First-principles data

La₂ZnNiO₆ (R3̄), lattice fixed to that of La₂ZnPtO₆ by r2SCAN → calculated VBM–CBM gap 1.20 eV
Sr2IrC (I-42d) by r2SCAN → ⟨q_Bader⟩(Sr) 1.19 e, ⟨q_Bader⟩(Ir) -1.14 e, ⟨q_Bader⟩(C) -1.24 e
BaSeBr (Immm), -1.5% uniaxial strain along [010] by B3PW91 → calculated VBM–CBM gap 2.97 eV
C2/m TaTe2(20-1) on Fm-3m RbBr(100) by r²SCAN+rVV10 with HSE06 band edges (remark: this method failed a lab check: a barrier's change between two metals on one substrate) → electron barrier height 3.64 eV, hole barrier height 1.72 eV
orthorhombic LiBH₄, p-type carriers by r²SCAN with spin–orbit coupling → maximum power factor divided by relaxation time at 300 K 19 ×10¹⁰ W/(m K² s), maximum power factor divided by relaxation time at 600 K 41 ×10¹⁰ W/(m K² s), maximum power factor divided by relaxation time at 900 K 51 ×10¹⁰ W/(m K² s)
MgS (R3m) by r2SCAN → largest linear electro-optic coefficient 1.13 pm/V, largest EO figure of merit n³r 8.36 pm/V, maximum n³r/ε with ε along the applied field 1.28 pm/V
Ba₃Ta₄O₁₂ (Im3̄m) by r2SCAN → enthalpy of formation -3.21 eV atom⁻¹
ordered Sn₀.₈Ge₀.₂Te (I4), p-type carriers by HSE06 with spin–orbit coupling → peak thermoelectric power factor per relaxation time at 300 K for a thermopower magnitude of 100 μV/K or more 18 ×10¹⁰ W/(m K² s)
Cu₄Sc₃GaO₈ (P6₃/mmc) by r2SCAN → calculated VBM–CBM gap 1.88 eV
rutile SnO2 (P42/mnm), Co on Sn's site, in the growth that favours it most by r²SCAN with HSE06 band edges (remark: further charges may be stable) → defect formation energy at the valence band maximum (q = +3) 1.58 eV, defect formation energy at the valence band maximum (q = +2) 1.42 eV, defect formation energy at the valence band maximum (q = +1) 1.05 eV, defect formation energy at the valence band maximum (q = 0) 1.84 eV, defect formation energy at the valence band maximum (q = -1) 3.83 eV, defect formation energy at the valence band maximum (q = -2) 7.00 eV
CmZnPO (R3̄m) by r2SCAN → energy separation to the next valence band of the same spin 0.00 eV
CsCrN2 (Fd-3m) by r2SCAN → transport spin polarization (negative if minority spins dominate) 98 %, ω_p,min over all directions 3.02 eV, largest plasma energy ħω_p along any direction 3.02 eV, ρλ 28.1 10⁻¹⁶ Ω m², minimum ρλ over the transport axes 28.1 10⁻¹⁶ Ω m², ρ × λ (worst-case axis) 28.1 10⁻¹⁶ Ω m²
BaS₂ (Immm) by HSE06 → calculated E_g^dir 2.44 eV, calculated electronic band gap E_g with SOC included 1.97 eV [experiment: BaS2 (C2/c): optical gap 2.7 eV (give or take 0.1, taken as an indirect gap, at room temperature, from a Tauc plot of transmittance, on a polycrystalline film)]
Ni₇PtSn₈ (P3̄m1) by HISS → electronic DOS in a window of about ±0.4 eV centered on the Fermi energy 0.322 states/eV per atom
RhOSe (C2/c) by r²SCAN+rVV10 → atomic volume 14.6 Å^3/atom
NiMnS3 (R-3) by r2SCAN → B/G ratio 1.52, compressional wave velocity 6.26 km/s, shear-wave speed c_s 3.71 km/s, mean acoustic wave velocity 4.11 km/s, Θ_D 487 K, theoretical minimum κ_L 1.2 W m⁻¹ K⁻¹
ordered Hf₀.₅Ti₀.₅Si₂ (Amm2) by r2SCAN → imaginary part of the interband dielectric function at 0.5 eV 65, imaginary part of the interband dielectric function at 0.75 eV 36, imaginary part of the interband dielectric function at 1 eV 30, imaginary part of the interband dielectric function at 1.25 eV 26, imaginary part of the interband dielectric function at 1.5 eV 23, imaginary part of the interband dielectric function at 2 eV 24
CsCl-type VRu by PET-OMat-S (machine-learned potential) → atomic volume 13.6 Å^3/atom [experiment: volume 13.37 Å³/atom (diffraction)]
Ca₄TbO(BO₃)₃ (Cm) by r2SCAN (remark: signs depend on the cell's orientation) → Pockels coefficient r62 -1.43 pm/V, Pockels coefficient r42 -1.08 pm/V, Pockels coefficient r33 1.06 pm/V, Pockels coefficient r21 -1.03 pm/V, Pockels coefficient r31 1.03 pm/V, Pockels coefficient r11 0.92 pm/V
V₉Mo (C2/m) by r2SCAN → crystallographic density D_x 6.73 g cm⁻³
Ac₂Cu₂O₅ (Pbam) by r²SCAN+U → bulk modulus B 144 GPa
PbGa₂UBr₈ (P2/m) by r²SCAN+U → VB effective density of states at 300 K 8.8e+19 cm^-3, energy separation to the next valence band of the same spin 0.16 eV, splitting between the highest spin-up and highest spin-down valence states 0.01 eV
Cs₁₀CaSn₁₂ (I4̄3m) by r2SCAN → first-order pressure coefficient of the electronic gap 78.2 meV/GPa, calculated band-gap deformation potential dE_g/d ln V -1.23 eV, calculated direct-gap volume deformation potential a_V -1.44 eV, bulk modulus under hydrostatic loading 15.7 GPa
Sr₂FeUO₆ (P2₁/c), (101̄) surface, terminated by O over O, from the bulk band edges by HSE06 → surface IP 4.70 eV
La₂Cu₄GaGe₃ (P4̄m2) by r2SCAN → small-sphere absorption in water over the 400–700 nm range 17 μm²/μm³, small-sphere absorption in water over the 700–1350 nm range 7.9 μm²/μm³
chalcopyrite CuInTe₂, uniaxial [100] strain of -3%, laterally clamped by PET-OMAD-S (machine-learned potential) (remark: without LO-TO splitting) → ω_max(Γ) 198 cm-1
C4Cl3CoO4Pb (R3) by LDA+U → Hill shear modulus 5.47 GPa, Young's modulus (Voigt–Reuss–Hill average) 14.71 GPa, c11 22.88 GPa, c12 12.47 GPa, c13 10.05 GPa
ScZrPdAu (F4̄3m) by r2SCAN → mean Bader atomic volume of scandium 10.9 Å3, mean Bader atomic volume of zirconium 14.6 Å3, mean Bader atomic volume of palladium 23.9 Å3, mean Bader atomic volume of gold 26.5 Å3
Lu3Au5 (P-62m) by PBEsol → Debye temperature Θ_D from the average sound velocity 203.6 K
TaRh₄Pt₇ (P1̄) by r2SCAN → ρλ along the worst axis 10.8 ×10⁻¹⁶ Ω m²
Ti₂Ge (P6̄2m) by r2SCAN → DOS at the Fermi level 0.54 per eV per atom
Rb₂Li₅B₇O₁₄ (Ama2) by r²SCAN shifted to the HSE06 gap → direct absorption onset at α = 1 μm⁻¹ 6.63 eV, calculated absorption onset relative to the band gap 0.49 eV, direct absorption onset at α = 10 μm⁻¹ 8.17 eV, direct-transition absorption coefficient α(589 nm) 0.00 per μm, ideal solar cell efficiency for a 0.5 μm thick absorber with direct absorption only 0.0 %